Simulation summary

m-hafnia, substitutional Mg impurity at the Hf site (MgHf) / r2SCAN with HSE06 band edges (remark: further charges may be stable) / double acceptor level (2−/−) above Ev: 1.31 eV / double acceptor level (2−/−) below Ec: 4.37 eV
Co5Pd4Ni (P3m1), -1% uniaxial strain along [1-100] / EAM (force field) / V/N: 12.8 Å³ per atom
Nd4MnOSe6 (P63mc, hexagonal) / DFT-r2SCAN / average Bader volume of Nd: 19.0 Å³ / average Bader volume of Mn: 12.8 Å³ / average Bader volume of O: 13.7 Å³ / average Bader volume of Se: 30.2 Å³
Ra2FeNpO6 (I4/mmm, tetragonal) / r2SCAN+U / conduction-band effective mass: 6.70 m0
Ag6TeS2 (C2/m) / r2SCAN+rVV10 / real part of the dielectric function at 633 nm: 8.4 / optical dielectric constant (imaginary part, 633 nm): 8.4
SmAuIn (P-62m, hexagonal) / DFT-r2SCAN / unscreened Drude plasma energy: 3.31 eV / smallest principal Drude plasma energy ħω_p: 2.10 eV / lowest plasmon frequency: 12.52 eV / opaque-surface solar absorptance α_sol: 43 % / fraction of daylight transmitted by a 10-nm-thick film: 24 % / spectral extent of optical hyperbolicity: 0.20 eV
MnIn8Ga7Al16O48 (C2, monoclinic) / DFT-r2SCAN (remark: the magnetic order is undecided) / magnetic moment per atom: 0.05 μB per atom
Ti4CoCu8Al3 (P4/mmm, tetragonal) / PET-OMat-S (machine-learned potential) / bulk modulus B0: 127 GPa
PdCuAg2 (Pmma) / DFT-r2SCAN / Fermi-level DOS projected onto Pd 4d orbitals (per eV per Pd atom): 0.22 / Fermi-level DOS projected onto Cu 3d orbitals (per eV per Cu atom): 0.13 / Fermi-level DOS projected onto Ag 4d orbitals (per eV per Ag atom): 0.036
MgCr2Se4 (Fd-3m, cubic) / DFT-r2SCAN / phonon free energy at 50 K: 35 meV/atom / phonon free energy at 100 K: 32 meV/atom / phonon free energy at 200 K: 15 meV/atom / phonon free energy at 298 K: -12 meV/atom / phonon free energy at 600 K: -137 meV/atom / phonon free energy at 1000 K: -363 meV/atom
Sc2In2S (R-3m) / DFT-r2SCAN / bulk modulus B0: 68 GPa
Ca5ZnO6 (C2/m) / DFT-r2SCAN / V/N: 13.1 Å³ per atom
CuRhGeS4 (Imma, orthorhombic) / DFT-r2SCAN / density-of-states mass of conduction electrons: 0.43 m0 / CB effective density of states at room temperature: 7e+18 cm⁻³ / gap to the next-higher conduction band: 0.37 eV / effective mass of a hole (m*h): 0.90 m0 / density-of-states mass md* for holes: 1.6 m0 / hole effective density of states (Nv) at room temperature: 5.1e+19 cm⁻³
Ag2BeSiS4 (001) (I-4, tetragonal), top layer half a layer of AgBe, then 2 S, from the bulk band edges / DFT-r2SCAN / surface IP: 6.43 eV
Zr2CN (Pmma, orthorhombic) / rSCAN / density of states within about 0.2 eV of the Fermi energy: 0.370 states/eV per atom
ordered RaBr0.5Cl1.5 (P-4m2, tetragonal) / r2SCAN+rVV10 / energy above hull (E_hull): 45 meV/atom / cohesive energy (E_coh): 4.29 eV/atom / D_calc: 4.88 g cm⁻³ / ΔEf with SOC: -2.825 eV/atom
CaBiOsO6 (P-31c, trigonal) / DFT-r2SCAN / number of 2p electrons per oxygen atom in filled states: 4.9 / centroid of the occupied O 2p PDOS (EF = 0): -3.75 eV
PdPt4Zn2 (R-3m, rhombohedral) / DFT-r2SCAN / V/N: 14.7 Å³ per atom
Li3TcO4 (Pmmn, orthorhombic) / DFT-r2SCAN / hole effective mass along the c axis: 9.3 m0 / a-axis hole mass mh,a: 17 m0 / mh* along b: 23 m0
ZnSiAsP (Cc, monoclinic) / DFT-r2SCAN / occupied As 4p band center relative to the valence band maximum: -2.97 eV / number of 3p electrons per phosphorus atom in filled states: 4.1 / occupied P 3p band center relative to the valence band maximum: -3.39 eV
zinc metavanadate (C2/c, monoclinic) / DFT-r2SCAN / V/N: 10.3 Å³ per atom; vs lab value: ZnV2O6 (C2): volume 11.07 Å³/atom (diffraction)
OsPS (P21/c), at 300 K / DFT-r2SCAN / phonon thermal conductivity: 42 W/m-K / lattice contribution to thermal conductivity in the isotopically pure limit: 43 W/m-K / lattice thermal conductivity at a grain size of 100 nm: 17 W/m-K / lattice thermal diffusivity αL: 19 mm²/s / constant-volume volumetric heat capacity ρc_v: 2.25 MJ/(m³ K) / heat-capacity-weighted anharmonic linewidth-to-frequency ratio in percent: 0.30
Ca4Rh7Sn6 (Im-3m, cubic) / DFT-r2SCAN / V/N: 19.8 Å³ per atom
Ca2AgAu7 (P-4m2, tetragonal) / DFT-r2SCAN / spectral extent of optical hyperbolicity: 0.00 eV / average interband contribution to Im(ε) in the 800–2500 nm range: 28
Ti4Nb4Zn (I4/mmm, tetragonal) / DFT-r2SCAN / avg. Bader charge (Ti): 0.76 e / avg. Bader charge (Nb): -0.48 e / avg. Bader charge (Zn): -1.13 e
Cs2PtF4Cl2 (I4/mmm, tetragonal) / DFT-PBEsol / min. optical phonon freq. at Γ (imag. as negative): 26.51 cm⁻¹ / average electronic part of the relative permittivity: 2.794 / directionally averaged long-wavelength refractive index: 1.671 / birefringence n∥ − n⊥ relative to the optic axis: 0.137
Hf2ZrPt4Sb4 (I-42m), O on Sb's site, site 4c at 0 0.5 0 / r2SCAN with HSE06 band edges (remark: further charges may be stable) / acceptor level (−/0) above Ev: 0.68 eV / acceptor level (−/0) below Ec: 0.79 eV / double acceptor level (2−/−) above Ev: 1.11 eV / double acceptor level (2−/−) below Ec: 0.35 eV
HfNbGa2 (Amm2, orthorhombic) / DFT-r2SCAN / distance between nearest gallium atoms: 2.47 Å / minimum Hf–Ga interatomic distance: 2.68 Å / minimum Nb–Ga interatomic distance: 2.73 Å
Ca2ZnSn2 (C2/m, monoclinic) / DFT-r2SCAN / ρλ along the worst axis: 106 ×10⁻¹⁶ Ω m²
Mg3Ga2Sn2 (C2/m, monoclinic) / DFT-r2SCAN / ρλ along the worst axis: 29.4 ×10⁻¹⁶ Ω m²
AlSiS3 (P-31m, trigonal) / DFT-PBEsol / hole effective mass mh* harmonically averaged over directions: 0.489 m0 / G_Hill: 44.46 GPa / polycrystalline Young's modulus (Hill): 110.0 GPa / C11: 164.6 GPa / C12: 46.36 GPa / C13: 33.51 GPa
C11H17N3O3 (Pc, monoclinic) / r2SCAN+rVV10 / E_f: -0.31 eV/atom